1. rhombohedral GaLiRb2F6 (space group R-3m, rhombohedral): r2SCAN shifted to the HSE06 gap refractive index at long wavelengths 1.46, electronic permittivity 2.12, refractive index at 589 nm 1.46, birefringence at long wavelengths 0.001, birefringence at 589 nm 0.001, Abbe number 110
2. trigonal HfAgKF6 (space group P312, trigonal): r2SCAN shifted to the HSE06 gap refractive index at long wavelengths 1.44, electronic permittivity 2.09, refractive index at 589 nm 1.45, birefringence at long wavelengths 0.020, birefringence at 589 nm 0.021, Abbe number 80
3. orthorhombic CaCO3 (space group Pnma, orthorhombic): r2SCAN shifted to the HSE06 gap refractive index at long wavelengths 1.61, electronic permittivity 2.60, refractive index at 589 nm 1.63, birefringence at long wavelengths 0.117, birefringence at 589 nm 0.122, Abbe number 66 [experimental value: refractive index 1.63 (aragonite, at 589 nm, single value), size of the birefringence 0.155 (aragonite, at 589 nm, gamma minus alpha); CaCO3 (R-3c): electronic permittivity 2.17 (along c, infrared reflectance)]
4. monoclinic CuSe2O5 (space group C2/c, monoclinic): r2SCAN+rVV10 shifted to the HSE06 gap refractive index at long wavelengths 1.96, electronic permittivity 3.86, refractive index at 589 nm 2.02, birefringence at long wavelengths 0.085, birefringence at 589 nm 0.103, Abbe number 23
5. monoclinic ZrNa2GeO5 (space group P2_1/c, monoclinic): r2SCAN shifted to the HSE06 gap refractive index at long wavelengths 1.77, electronic permittivity 3.15, refractive index at 589 nm 1.80, birefringence at long wavelengths 0.033, birefringence at 589 nm 0.037, Abbe number 38
6. orthorhombic Cu4AgF7 (space group Imm2, orthorhombic): r2SCAN shifted to the HSE06 gap refractive index at long wavelengths 2.37, electronic permittivity 5.62, refractive index at 589 nm 1.85, birefringence at long wavelengths 0.798, birefringence at 589 nm 0.891, onset of direct absorption at 1 per μm 1.59 eV
7. tetragonal CdTl2Cl2F2 (space group I4/mmm, tetragonal): r2SCAN shifted to the HSE06 gap refractive index at long wavelengths 1.95, electronic permittivity 3.79, refractive index at 589 nm 2.00, birefringence at long wavelengths 0.003, birefringence at 589 nm 0.006, Abbe number 24
8. MgGa2Te4 (space group I-42m): r2SCAN+rVV10 shifted to the HSE06 gap refractive index at long wavelengths 2.82, electronic permittivity 7.97, refractive index at 589 nm 3.21, birefringence at long wavelengths 0.008, birefringence at 589 nm 0.021, onset of direct absorption at 1 per μm 1.50 eV
9. monoclinic ErPm2Rb3S6 (space group C2/m, monoclinic): r2SCAN+rVV10 shifted to the HSE06 gap refractive index at long wavelengths 2.16, electronic permittivity 4.65, refractive index at 589 nm 2.26, birefringence at long wavelengths 0.097, birefringence at 589 nm 0.124, Abbe number 15
10. monoclinic Be2Ge2AsP3 (space group C2, monoclinic): r2SCAN shifted to the HSE06 gap refractive index at long wavelengths 3.10, electronic permittivity 9.59, refractive index at 589 nm 3.42, birefringence at long wavelengths 0.052, birefringence at 589 nm 0.085, onset of direct absorption at 1 per μm 2.74 eV
11. tetragonal VK2FrO4 (space group I-42m, tetragonal): r2SCAN+U shifted to the HSE06 gap refractive index at long wavelengths 1.75, electronic permittivity 3.07, refractive index at 589 nm 1.79, birefringence at long wavelengths 0.011, birefringence at 589 nm 0.012, Abbe number 32
12. monoclinic KSH (space group P2_1/m, monoclinic): r2SCAN shifted to the HSE06 gap refractive index at long wavelengths 1.69, electronic permittivity 2.84, refractive index at 589 nm 1.72, birefringence at long wavelengths 0.012, birefringence at 589 nm 0.005, Abbe number 27